Calculated properties

| formula | symmetry | system | lab value | theory | remark | result |
|---|---|---|---|---|---|---|
| LaRhZnIn3 | Pmma | - | - | r2SCAN | - | electric field gradient (EFG) Vzz at lanthanum nuclei 5.92 ×10²¹ V/m²; La-site field-gradient asymmetry parameter 0.95; unsigned quadrupole coupling constant (QCC) of La 29.5 MHz; max. NQR freq. (La) 5.71 MHz; electric field gradient (EFG) Vzz at rhodium nuclei -1.35 ×10²¹ V/m²; Rh-site field-gradient asymmetry parameter 0.99 |
| α-SnS | Pnma | (010)-plane biaxial strain: -1.2% | unstrained SnS (Pnma): volume 24.19 Å³/atom (diffraction) | r2SCAN | - | average volume per atom 25.1 A^3/atom |
| ordered TiGe0.25Si1.75 | I212121 | - | - | r2SCAN | - | average linear thermal expansivity at room temperature 9.8 ×10⁻⁶ K⁻¹; mean coefficient of linear thermal expansion from 300 to 1000 K 10.9 ×10⁻⁶ K⁻¹; mean linear CTE at room temperature (full QHA) 10.3 ×10⁻⁶ K⁻¹; electronic thermal expansion coefficient αel 0.1 ×10⁻⁶ K⁻¹; thermodynamic Gruneisen parameter (300 K) 1.61; rate of pressure rise with temperature at constant volume at room temperature 4.1 MPa/K |
| YAuSb | P63/mmc | 121Sb Mössbauer spectroscopy | - | r2SCAN | - | isomer shift at Sb nuclei (InSb standard) 1.51 mm/s; Mössbauer quadrupole coupling of antimony 3.56 mm/s; electric field gradient (EFG) Vzz at antimony nuclei -8.12 ×10²¹ V/m²; Sb-site field-gradient asymmetry parameter 0.00 |
| Zn2AlCr3S8 | R-3m | - | - | r2SCAN | - | net magnetic moment μ 0.00 μ_B/atom |
| film of Mg2V2O7(001) (P-1) on PbSe(110) (Fm-3m) | - | - | - | r2SCAN+rVV10 | - | ideal work of separation (W_sep) 0.356 J/m²; shortest distance across the interface 2.62 angstrom; interface dipole potential step ΔV 0.0821 eV |
| Sr2CaBN3 | P4/mmm | Be dopant on a B site (Be_B), at the allowed chemical potentials that minimize its formation energy | - | r2SCAN with HSE06 band edges | - | formation energy at the VBM for charge state 0 0.82 eV; formation energy at the VBM for charge state -1 0.82 eV |
| Ni3CoO4 (11-3) surface | R-3m | - | - | r2SCAN | - | γ_surf 1.09 J/m² |
| Sr2Ti6O11N2 | Cm | holes | - | r2SCAN with spin–orbit coupling | The holes are so heavy that they may hop rather than move in bands, which the calculation assumes | maximum S²σ/τ at room temperature 4.6 ×10¹⁰ W/(m K² s); maximum S²σ/τ at 600 K 5.7 ×10¹⁰ W/(m K² s); maximum S²σ/τ at 900 K 7.3 ×10¹⁰ W/(m K² s) |
| Mo3N | P6322 | - | - | PBEsol+DMFT | - | highest long-lived on-site d-electron moment in the paramagnetic (PM) phase 0.105 Bohr magnetons; maximum instantaneous local moment of a d shell 1.775 Bohr magnetons; QP mass enhancement 1.138 |
| EuP6N12H4 | Fmm2 | - | - | r2SCAN | - | electric field gradient (EFG) Vzz at europium nuclei -16.1 ×10²¹ V/m²; Eu-site field-gradient asymmetry parameter 0.04; unsigned quadrupole coupling constant (QCC) of Eu 351 MHz; max. NQR freq. (Eu) 105 MHz; electric field gradient (EFG) Vzz at hydrogen nuclei 3.37 ×10²¹ V/m²; H-site field-gradient asymmetry parameter 0.17 |
| Ti3Rh6Fe2Co | C2/m | - | - | PBEsol | - | formation energy per atom -0.49 eV per atom |
| InGaS3 | Cmc21 | - | - | r2SCAN+D3(BJ) | - | lowest q = 0 optical phonon frequency ν_opt (minus sign if imaginary) 42.92 1/cm |
| Y12Zr12ON18 | C2/m | no spin | - | r2SCAN | - | average volume per atom 15.0 A^3/atom |
| AgPd(IO3)3 | P-1 | at the r2SCAN geometry | - | B3LYP | it relaxed far from the starting structure | calculated energy gap 3.58 eV |
| Sc2Cu2Ga3 | Cmcm | - | - | r2SCAN | - | Ga 4p electron count per atom (filled states) 2.7; barycentre of the filled part of the Ga 4p band referenced to the Fermi energy -2.66 eV |
| BaCa2V2O8 | R-3 | - | - | r2SCAN | - | Ba 5p electron count per atom (filled states) 5.9; normalized first moment of the occupied Ba 5p projected density of states about the VBM -9.67 eV; V 3d electron count per atom (filled states) 3.0; normalized first moment of the occupied V 3d projected density of states about the VBM -2.74 eV; O 2p electron count per atom (filled states) 5.0; normalized first moment of the occupied O 2p projected density of states about the VBM -1.68 eV |
| BeZn3SeTeS2 | Pmm2 | - | - | PBEsol | - | transverse sound velocity vt of the polycrystalline aggregate 2.640 km s⁻¹; Debye characteristic temperature from elastic data 320.4 K |
| CaAgAs | P4/nmm | - | - | r2SCAN | - | minimum silver–arsenic bond distance d_min 2.82 angstrom; minimum calcium–arsenic bond distance d_min 3.01 angstrom |
| MgPdGa4 | Cmcm | - | - | r2SCAN | - | reflectivity (450 nm) 74 %; reflectivity (550 nm) 74 %; reflectivity (633 nm) 72 %; reflectivity (650 nm) 71 % |
| Sc3AuN | C2/c | - | - | r2SCAN | - | average Bader volume of Sc 11.0 Å^3; average Bader volume of Au 36.7 Å^3; average Bader volume of N 14.4 Å^3 |
| MgIn2S4 | I-42m | calculated at 600 K | - | r2SCAN+rVV10 | - | median mean free path of heat-carrying phonons 34 nm; median group velocity of heat-carrying phonons 2.2 km s⁻¹; median lifetime of heat-carrying phonons 12 ps |
| Os2S5 | C2/m | - | - | HSE06 | doubtful | density of states within about 0.2 eV of the Fermi energy 0.234 states/eV per atom |
| V2CrAl | P4/mmm | - | - | r2SCAN | - | shear elastic modulus 90.2 GPa; elastic modulus 216 GPa; negative ratio of transverse to axial strain 0.20; D_calc 5.43 g cm⁻³; bulk modulus (K) 120 GPa; AU 0.22 |